Simulation summary

1. Sr2Au3GaAl4 in P-4m2, #115, (100) slab, outermost layer SrAuGaAl2, subsurface SrAu2Al2: r2SCAN WF 3.79 eV
2. Pd5InSe in P4/mmm, #123, (001) slab, outermost layer a half layer of Se, subsurface 2 Pd: r2SCAN WF 5.34 eV
3. Pt2HfSi in Cmcm, (131) surface: r2SCAN WF 4.37 eV
4. HfRhGa in P-62m, (11-20) surface, ending in Ga over 2 Hf: r2SCAN WF 4.16 eV
5. Ti4Al3, (0001)-oriented film, thickness ≈ 11 Å, Ga substituted for the outermost Al: PBEsol WF 4.33 eV
6. MnPd7 in Cmmm, (010) surface, ending in MnPd over 2 Pd: r2SCAN WF 4.29 eV
7. Sc3Mg4Al in Immm, (011) surface, ending in half a plane of Mg over Mg, Sc and Al: r2SCAN WF 3.58 eV
8. Zr3Ni2PdAl3 in P-62m, (11-21) surface, ending in 2 Ni over 2 Zr: r2SCAN WF 4.06 eV
9. Ti3AlN in Cmcm, (011) surface: LDA WF 4.06 eV
10. Ba5SrMg4 in P4/mmm, (100) surface, ending in 4 Mg (out of SrMg4) over 5 Ba: r2SCAN WF 3.16 eV
11. Y3Al5Si in P-62m, #189, (30-32) slab: PBEsol WF 3.78 eV
12. MgRu2Ga2 in P4/mbm, #127, (110) slab, outermost layer Ru, subsurface Ga: r2SCAN WF 3.99 eV
13. B2 MgAu in Pm-3m, (111) surface, ending in half a plane of Au over Mg: r2SCAN WF 3.94 eV
14. Ge5Te4Se in I4/mmm, #139, (1110) slab, outermost layer Ge5Te4Se, subsurface Ge5Te4Se: r2SCAN+rVV10 WF 4.55 eV
15. Mg2ZrIr3 in Cmmm, #65, (110) slab: r2SCAN WF 3.99 eV
16. Ir2Si in Pnma, (010) surface, 4.0 Å film: TM WF 5.13 eV
17. YCo4B4 in P4_2/nmc, #137, (101) slab, outermost layer a half layer of Y2B2, subsurface Co, Co2B3, Co, Co, Co2B3, Co, Y2B2 and Co: r2SCAN WF 3.41 eV
18. NbMoS4 in Pmmn, #59, two-dimensional structure, layer count 1: LDA WF 6.27 eV
19. Ca4YS5 in I4/mmm, (110) surface, ending in Ca4YS5 over Ca4YS5: r2SCAN WF 2.08 eV
20. LuCr4Al8 in I4/mmm, #139, (110) slab, outermost layer 2 Cr, subsurface 2 Al: r2SCAN WF 4.10 eV
21. CaAu10Al2 in Fmmm, #69, (021) slab: r2SCAN WF 4.58 eV
22. Ba3AlO5 in I4/mcm, (110) surface, ending in half a plane of O over Ba2Al2O4: r2SCAN WF 4.66 eV
23. ScHCl in R-3m, sheet, 2 layers: r2SCAN+D3(BJ) WF 3.73 eV
24. CoC4N2H4Cl2, two-dimensional structure: PBEsol WF 4.86 eV
25. Mg2ZnGa in I4/mcm, #140, (211) slab: r2SCAN WF 3.66 eV
26. NdPt2B in P6_222, #180, (0001) slab, outermost layer a half layer of B, subsurface NdPt2: r2SCAN WF 3.84 eV
27. Sm2Co7B3 in P6/mmm, #191, (10-10) slab, outermost layer Sm4Co4, subsurface CoB3: r2SCAN WF 3.51 eV
28. MgZrAl, (10-10) film, about 14 Å thick (on the ordered crystal's own axes), with In for the outermost Al: PBEsol WF 3.98 eV
29. La9BiP6S2 in R-3, #148, (2-1-16) slab: r2SCAN WF 3.01 eV
30. Pt in I4/mmm, #139, (110) slab, 11.9 Å thin film: LDA WF 5.97 eV; vs experiment: Pt (fcc, Fm-3m): work function = 5.35 eV ((110) face)
31. W2Si3Ge in Amm2, #38, (010) slab, 6.9 Å thin film: r2SCAN WF 4.33 eV
32. Ga2SnTe in I-42d, #122, (110) slab, 6.5 Å thin film: PBEsol WF 4.55 eV